Benchmark for scheelite-type BaWO4 (I41/a)

Lattice constant a: calculated: vdW-DF3-opt2 5.624 Å; DFT-PBEsol 5.613 Å; DFT-HSE06 5.657 Å; rVV10 5.667 Å; PBE+U 5.703 Å; PBE0 5.654 Å; DFT-r2SCAN 5.653 Å; HSEsol 5.598 Å; DFT-PBE 5.7 Å; MS2 5.633 Å; PBE+D3 5.645 Å; optB86b-vdW 5.628 Å; vdW-DF-cx 5.615 Å; DFT (LDA) 5.546 Å | measured: 5.64 Å (tetragonal); 5.61 Å
Pressure slope of the gap: calculated: DFT-r2SCAN -4.3 meV/GPa | measured: 8.9 meV/GPa (scheelite, direct gap)
Entropy at 300 K: calculated: DFT-PBEsol 156.1 J/(K mol BaWO4); DFT-r2SCAN 153.8 J/(K mol BaWO4); PET-OMAD-S (machine-learned potential) 158.1 J/(K mol BaWO4) | measured: 154.1 J/(mol K) (standard entropy, 298 K)
Density: calculated: HSE06+D3 6.51 g/cm³; DFT-PBE 6.104 g/cm³; derived from the RPA on the volume (on r2SCAN's orbitals) 6.36 g/cm³; r2SCAN+U 6.33 g/cm³; r2SCAN0 6.4 g/cm³; DFT-PBEsol 6.481 g/cm³; r2SCAN+rVV10 6.45 g/cm³; PBE0 6.29 g/cm³; DFT-HSE06 6.281 g/cm³; r2SCANh 6.36 g/cm³; DFT-r2SCAN 6.33 g/cm³; B3LYP 6.08 g/cm³ | measured: 6.4 g/cm³ (tetragonal); 6.35 g/cm³ (tetragonal)
Heat capacity at 300 K: calculated: PET-OMAD-S (machine-learned potential) 118.7 J/(K mol BaWO4); DFT-PBEsol 118.2 J/(K mol BaWO4); PBEsol, quasi-harmonic to first order, at constant pressure, with the electrons' part, if any 118.2 J/(K mol BaWO4); a learned potential, quasi-harmonic to first order, at constant pressure, without any electrons' part, on a structure that the potential relaxed and DFT didn't 117 J/(K mol BaWO4); DFT-r2SCAN 117.4 J/(K mol BaWO4) | measured: 133.8 J/(mol K) (heat capacity, 298 K)
Bulk modulus: calculated: vdW-DF3-opt2 63.7 GPa; DFT-HSE06 59 GPa; PET-OMAD, Reuss's bound at 300 K, on a structure that the potential relaxed and DFT didn't 55 GPa; SCAN 63.8 GPa; PBE0 59.6 GPa; DFT-PBEsol 63.13 GPa; r2SCAN, Reuss's bound at 300 K 59.5 GPa; BLYP, under hydrostatic pressure 51.5 GPa; DFT-PBE 55.3 GPa; DFT-r2SCAN 63.3 GPa; PBE, under hydrostatic pressure 54.9 GPa; PBE+U, under hydrostatic pressure 54.9 GPa; DFT (LDA) 71.6 GPa; RPBE, under hydrostatic pressure 45.8 GPa | measured: 52 GPa (scheelite, 300 K, powder x-ray diffraction under pressure); 57 GPa (scheelite, powder x-ray diffraction under pressure)
Static dielectric constant: calculated: DFT-PBEsol 9.37; HSEsol 8.69; DFT-r2SCAN 8.69; BLYP 9.75; HSE06+D3 8.58; r2SCAN0 8.29; RPBE 11.4; DFT (LDA) 9.05; PBE0 8.94; DFT-PBE 9.79; revPBE 10.9; revPBE+D3 9.52; B3LYP 9; DFT-HSE06 9.1 | measured: 8.2 (ceramic, microwave)
Lattice constant c: calculated: HSEsol 12.49 Å; DFT-r2SCAN 12.66 Å; BLYP 13.06 Å; DFT-HSE06 12.72 Å; r2SCANh 12.65 Å; PBE0 12.71 Å; DFT (LDA) 12.28 Å; DFT-PBE 12.9 Å; revPBE+D3 12.79 Å; r2SCAN+rVV10 12.58 Å; DFT-PBEsol 12.53 Å; PBE+D3 12.71 Å; SCAN 12.65 Å; optB88-vdW 12.72 Å | measured: 12.715 Å (scheelite, 303 K, X-ray powder diffraction)
Formation energy: calculated: PBE+U -2.784 eV/atom; rev-vdW-DF2 -2.812 eV/atom; DFT-PBEsol -2.699 eV/atom; optB88-vdW -2.925 eV/atom; DFT (LDA) -2.976 eV/atom; r2SCAN, corrected for spin-orbit coupling -2.867 eV/atom; BEEF-vdW -2.747 eV/atom; DFT-PBE -2.684 eV/atom; DFT-r2SCAN -2.877 eV/atom; r2SCAN0 -2.829 eV/atom; PBE0 -2.704 eV/atom; BLYP -2.869 eV/atom; r2SCAN+rVV10, corrected for spin-orbit coupling -2.893 eV/atom; r2SCANh -2.856 eV/atom | measured: -407 kcal/mol, or -2.94 eV/atom (formation enthalpy, 298 K); -402 kcal/mol, or -2.91 eV/atom (formation enthalpy, 298 K)
Thermal expansion at 300 K: calculated: DFT-r2SCAN 11.5 10⁻⁶/K; DFT-PBEsol 11.99 10⁻⁶/K; PBEsol, quasi-harmonic to first order 12.3 10⁻⁶/K; PET-OMAD-S (machine-learned potential) 12.24 10⁻⁶/K; a learned potential, quasi-harmonic to first order, on a structure that the potential relaxed and DFT didn't 10.3 10⁻⁶/K | measured: 23 10⁻⁶/K (single crystal, along c, 298.15 to 573.15 K); 10.95 10⁻⁶/K (single crystal, in the basal plane, 303.15 to 1423.15 K, dilatometry); 4.8 10⁻⁶/K (single crystal, in the basal plane, 298.15 to 573.15 K)